DFT results

According to hybrid DFT (HSE06), a Na dopant on a Te site (NaTe) in alpha-tellurium dioxide (P41212) (x_Na = 12.5%) (remark: doubtful: the cell isn't fully relaxed) has a computed max. energy gap near EF of 0.744 eV and a computed highest occupied to lowest unoccupied eigenvalue gap of 0.000 eV. Measurements on undoped TeO2 (P41212) find a band gap of 3.58 eV (powder, 295 K, diffuse reflectance). According to PBE0, an Ir dopant on a Sn site (IrSn) in strontium stannate (SrSnO3) (Imma) (1/6 substitution) (remark: doubtful) has a computed max. energy gap near EF of 2.387 eV and a computed highest occupied to lowest unoccupied eigenvalue gap of 2.387 eV. When undoped SrSnO3 (perovskite, Pnma) is measured, the optical gap is 4.06 eV. At the hybrid DFT (HSE06) level, a Mn dopant on a Ge site (MnGe) in pyrochlore indium germanate (1/8 substitution) shows a computed max. energy gap near EF of 3.205 eV, a computed highest occupied to lowest unoccupied eigenvalue gap of 3.205 eV, a net spin magnetisation per cell of 3 Bohr magnetons and a maximum spin magnetic moment on a single atom of 2.769 Bohr magnetons. Experimentally, undoped In2Ge2O7 (C2/m) has a band gap of 4.43 eV. According to DFT (r2SCAN), Si substituting for Al in Cs2LiAlCl6 (Fm-3m) (1 in 4) has a computed max. energy gap near EF of 2.183 eV and a computed highest occupied to lowest unoccupied eigenvalue gap of 0.742 eV. At the DFT (r2SCAN) level, MoYN3 (Ama2) shows a computed max. energy gap near EF of 1.265 eV and a computed highest occupied to lowest unoccupied eigenvalue gap of 1.265 eV. According to HISS, RuSi4P4 (P1) has a computed max. energy gap near EF of 2.596 eV and a computed highest occupied to lowest unoccupied eigenvalue gap of 2.596 eV. In the lab, it shows an optical gap of 1.9 eV (at an unstated temperature, by diffuse reflectance). At the optB86b-vdW level, a Bi dopant on a Hg site (BiHg) in Zn2HgCdTe4 (Cm) (1/4 substitution) shows a computed max. energy gap near EF of 0.497 eV and a computed highest occupied to lowest unoccupied eigenvalue gap of 0.000 eV. According to DD-PBE0, an O dopant on a F site (OF) in Sr2CN2F2 (P-3m1) (1/8 substitution) has a computed max. energy gap near EF of 4.253 eV, a computed highest occupied to lowest unoccupied eigenvalue gap of 2.204 eV, a net spin magnetisation per cell of 1 Bohr magnetons and a maximum spin magnetic moment on a single atom of 0.866 Bohr magnetons. According to hybrid DFT (HSE06), a Te dopant on an At site (TeAt) (site 2 of 3) in NaK4At5 (R-3m) (1/15 substitution) has a computed max. energy gap near EF of 1.947 eV, a computed highest occupied to lowest unoccupied eigenvalue gap of 1.232 eV, a net spin magnetisation per cell of 1 Bohr magnetons and a maximum spin magnetic moment on a single atom of 0.759 Bohr magnetons. According to r2SCAN0, sodium tellurite (Na2TeO3) (P21/c) has a computed max. energy gap near EF of 5.521 eV and a computed highest occupied to lowest unoccupied eigenvalue gap of 5.521 eV. According to hybrid DFT (HSE06), a neutral As vacancy (VAs) (site 3 of 3) in Ga5InAs3Sb3 (Pmm2) (calculated in a cell of 24 atoms) has a computed max. energy gap near EF of 0.210 eV and a computed highest occupied to lowest unoccupied eigenvalue gap of 0.000 eV. At the hybrid DFT (HSE06) level, an As dopant on an O site (AsO) (next to 1 Ti) in Ruddlesden-Popper strontium orthotitanate (1/20 substitution) (remark: doubtful) shows a computed max. energy gap near EF of 1.198 eV. As measured, undoped Sr2TiO4 (K2MgF4-type layered perovskite, I4/mmm) has a band gap of 3.46 eV (powder, diffuse reflectance spectroscopy).